DFT results

Q: What does DFT-HSE06 give for a defect pair of Ga substituting for Hf and Al substituting for Zr in hafnium zirconate (space group Pc) (ordered mixed crystal) (remark: the host may rearrange around Al_Zr–Ga_Hf(+1); the host may rearrange around Ga_Hf(+1))?
A: The pair binding energy ((Al_Zr-Ga_Hf)^+1 formed from Al_Zr^0 + Ga_Hf^+1, isolated defects minus complex) is 1.32 eV.

Task: estimate the r2SCAN+rVV10 result for NbC(100)/Nb4O5(100).
Answer: separation work 3.44 J/m2, shortest film–substrate distance 2.09 Å and Φ(NbC) − Φ(Nb4O5) -0.435 eV

Q: What does DFT-r2SCAN give for distrontium silicide (space group P63/mmc)?
A: The shortest Sr–Si bond length is 3.11 Å and the d_NN(Sr–Sr) is 3.64 Å.

Task: estimate the DFT-r2SCAN result for Au2Pt (space group C2/m).
Answer: minimum optical phonon frequency ω_min at the Γ point (imaginary modes negative) 72.62 1/cm

Task: estimate the DFT-HSE06 result for the (100) surface of KNa4I5 (space group Immm) (6.9 Å film).
Answer: calculated direct gap E_g,dir 3.840 eV

Task: estimate the DFT-r2SCAN result for AgCuHfIn (space group F-43m).
Answer: E_form -0.09 eV/atom

Task: estimate the DFT-HSE06 result for a N self-interstitial in amorphous O-Si-N (36.4 at.% Si and 18.2 at.% N, balance O) (remark: this method missed its lab check in oxides; a learned potential made the glass; HSE06 spreads holes too much in silica).
Answer: σ of the vertical level E − E_V over sites, q = +1 → 0 0.39 eV, σ of the vertical level E − E_V over sites, q = 0 → -1 0.64 eV and σ of the vertical level E − E_V over sites, q = -1 → 0 0.58 eV

Task: estimate the DFT-r2SCAN result for CsTlIn2Cl4 (space group P2/m).
Answer: minimum optical phonon frequency ω_min at the Γ point (imaginary modes negative) -73.66 1/cm, one-third of the trace of the high-frequency dielectric tensor 3.770 and mean long-wavelength refractive index 1.942

Q: What does DFT-r2SCAN give for SrMgRh (space group P-62m)?
A: The position of the reflectivity dip is 540 nm and the minimum reflectance of the dip is 52 %.

Task: estimate the DFT-r2SCAN result for Na2S2Se2SiZn (space group Fmm2) (+2.4% biaxial strain parallel to (010), zero out-of-plane strain).
Answer: calculated direct gap E_g,dir 1.938 eV

Task: estimate the r2SCAN with HSE06 band edges result for a N self-interstitial in Al5C3N (space group P63/mmc).
Answer: number of unpaired electrons in the +2 charge state 1, number of unpaired electrons in the +1 charge state 0.00, number of unpaired electrons in the 0 charge state 1 and number of unpaired electrons in the -1 charge state 0.00

Task: estimate the DFT-r2SCAN result for O12PuY6 (space group R-3).
Answer: effective mass of electrons 45.00 mₑ

Q: What does DFT-r2SCAN give for a La2NiRh2(010) slab (space group Cmce) (La termination above Rh)?
A: The mean in-plane tensile surface stress is 1.0 N/m.

Q: What does DFT-r2SCAN give for CoHfIr (space group Imma)?
A: The net magnetization is 0.46 T and the spin polarization P at the Fermi energy is -19 %.

Q: What does DFT-r2SCAN give for PtY2Zn (space group Amm2)?
A: The imaginary part of the interband dielectric function at 0.5 eV is 70, the imaginary part of the interband dielectric function at 0.75 eV is 56, the imaginary part of the interband dielectric function at 1 eV is 48, the imaginary part of the interband dielectric function at 1.25 eV is 35, the imaginary part of the interband dielectric function at 1.5 eV is 20 and the imaginary part of the interband dielectric function at 2 eV is 12.

Task: estimate the DFT-r2SCAN result for pyrite-type palladium difluoride.
Answer: V/N 12.6 Å³ per atom
Measurements on PdF2 (P42/mnm) find a volume of 13.64 Å³/atom (diffraction).

Q: What does DFT-r2SCAN give for Cd2O5U (space group C2/c)?
A: The rms displacement of Cd along the a axis at 298 K is 0.090 Å, the root mean square displacement (RMSD) of Cd along the crystallographic b axis at 298 K is 0.097 Å, the Cd c-axis RMS displacement at 298 K is 0.130 Å, the rms displacement of U along the a axis at 298 K is 0.076 Å, the root mean square displacement (RMSD) of U along the crystallographic b axis at 298 K is 0.078 Å and the U c-axis RMS displacement at 298 K is 0.073 Å.

Q: What does PET-MAD-S 1.6 (machine-learned potential) give for lanthanum orthotantalate (space group Cmc21) (biaxially strained by -1.5% in the (100) plane)?
A: The minimum optical phonon frequency ω_min at the Γ point (imaginary modes negative) is 28.09 1/cm.

Task: estimate the r2SCAN+rVV10 result for Ba2GaSiP (space group P21/m).
Answer: b-axis hole mass m_h,b 0.11 mₑ, valence-band hole effective mass at an angle of 9° to c 0.70 mₑ and hole effective mass at 9 degrees from the direction perpendicular to the bc plane 4.0 mₑ

Q: What does r2SCAN with hybrid band edges give for an amorphous Pr0.6Al0.4O1.5/GaN stack (remark: a learned potential made the glass; this method failed a lab check: barrier for electrons; 4f levels left out)?
A: The CBO (Pr0.6Al0.4O1.5 relative to GaN) is 1.96 eV.

Q: What does DFT-r2SCAN give for AlGaMg6 (space group Amm2)?
A: The absorption cross section per unit volume of a small sphere in water from 400 to 700 nm is 4.8 μm²/μm³ and the absorption cross section per unit volume of a small sphere in water from 700 to 1350 nm is 1.4 μm²/μm³.

Q: What does DFT-PBEsol give for MnNi8Y3 (space group R3m)?
A: The average phonon-limited current spin polarization is 15 %, the maximum spin polarization of the phonon-limited current over all directions is 19 %, the absolute value of the average spin polarisation of the phonon-limited current is 15 % and the phonon-limited resistivity along the most conductive direction at 300 K is 32.60 μΩ cm.

Q: What does TM give for Ba4CaTe5 (space group R-3m)?
A: The hole effective mass (harmonic mean over directions) is 0.496 mₑ.

Task: estimate the r2SCAN with HSE06 band edges result for C substituting for O in AgBaO9P3 (space group P212121) (lattice site 4a (0.08 0.4 0.77), growth environment most favourable for its incorporation) (remark: further charges may be stable).
Answer: defect formation energy at the valence band maximum (q = 0) 5.33 eV and defect formation energy at the valence band maximum (q = -2) 10.43 eV